Experimental results

Mn2O3 (Mn2O3 type, cI80, Ia-3, 80 atoms per cell) | experimental | volume of the conventional unit cell 832.7 Å³
BeO (bromellite, P63mc, Z = 2) | experimental | volume of the conventional unit cell 27.6 Å³
Tb3Ni6Ga2 (Ce3Ni6Si2 type, Im-3m, 44 atoms per cell) | experimental | volume of the conventional unit cell 703.5 Å³
AgC5O3NH6S4 (P21/c, Z = 4, 293 K, diffraction) | experimental | volume of the conventional unit cell 1051 Å³
CuTe2I (P21/c, Z = 4, diffraction) | experimental | volume of the conventional unit cell 495.8 Å³
V4GaS8 (F-43m, Z = 4, diffraction) | experimental | volume of the conventional unit cell 901.7 Å³
KNa3Al4Si4O16 (P63, 56 atoms per cell, diffraction) | experimental | volume of the conventional unit cell 733 Å³
YNiIn (Fe2P type, P-62m, Z = 3) | experimental | volume of the conventional unit cell 183.6 Å³
Sm3Si2Ir2 (Cmcm, 28 atoms per cell, diffraction) | experimental | volume of the conventional unit cell 576.1 Å³
Sr5Nb5O16 (Pmn21, 52 atoms per cell, diffraction) | experimental | volume of the conventional unit cell 736 Å³
Fe3N (ε, P6322, 8 atoms per cell) | experimental | volume of the conventional unit cell 82.8 Å³
La3CuGeSe7 (P63, Z = 2, diffraction) | experimental | volume of the conventional unit cell 610.9 Å³
Si (Si (III), bcc, Ia-3, 16 atoms per cell, metastable at atmospheric pressure, recovered after decompression) | experimental | volume of the conventional unit cell 290.1 Å³
Al2Cu (Fe2B type, I4/mcm, 12 atoms per cell) | experimental | volume of the conventional unit cell 177.3 Å³
Gd (α, hcp, P63/mmc, 2 atoms per cell, 298 K) | experimental | volume of the conventional unit cell 66.2 Å³
(NH4)2SO4 (ferroelectric orthorhombic, Pna21, 60 atoms per cell, Pna2_1 setting, diffraction) | experimental | volume of the conventional unit cell 494.9 Å³
GdMn2Si2 (ThCr2Si2 type, I4/mmm, Z = 2, powder, X-ray diffraction) | experimental | volume of the conventional unit cell 163.6 Å³
SmTl3 (Pm-3m, 4 atoms per cell, diffraction) | experimental | volume of the conventional unit cell 104.7 Å³
H5C5N2Cl (P21/c, Z = 4, 296 K, diffraction) | experimental | volume of the conventional unit cell 598.4 Å³
PrBPt3 (P4mm, Z = 1, diffraction) | experimental | volume of the conventional unit cell 80.77 Å³
RbReO4 (scheelite type, I41/a, 24 atoms per cell) | experimental | volume of the conventional unit cell 443 Å³
Sn (alpha, Fd-3m, 8 atoms per cell) | experimental | volume of the conventional unit cell 273.3 Å³
VO2 (rutile, P42/mnm, Z = 2, high-temperature tetragonal phase) | experimental | volume of the conventional unit cell 58.87 Å³
V3Pb (Pm-3n, 8 atoms per cell, diffraction) | experimental | volume of the conventional unit cell 120.3 Å³
CaAlSiH (P3m1, Z = 1, powder) | experimental | volume of the conventional unit cell 70.43 Å³
LaIr3B2 (P6/mmm, Z = 1, 300 K, powder XRD) | experimental | volume of the conventional unit cell 82.96 Å³
Mg7As6H4O24 (P-1, 41 atoms per cell, 293 K, diffraction) | experimental | volume of the conventional unit cell 458.2 Å³
CaRuO3 (Cmcm, Z = 4, powder XRD) | experimental | volume of the conventional unit cell 223.3 Å³
Na3Ag3W2O6F6 (R-3, hexagonal axes, 60 atoms per cell, diffraction) | experimental | volume of the conventional unit cell 817.6 Å³
Mn3B4 (Immm, Z = 2, diffraction) | experimental | volume of the conventional unit cell 115.4 Å³
NaZnF3 (Pnma, Z = 4, 293 K, diffraction) | experimental | volume of the conventional unit cell 234.3 Å³
CoH8C4S4N6 (P-1, 23 atoms per cell, 293 K, diffraction) | experimental | volume of the conventional unit cell 282.4 Å³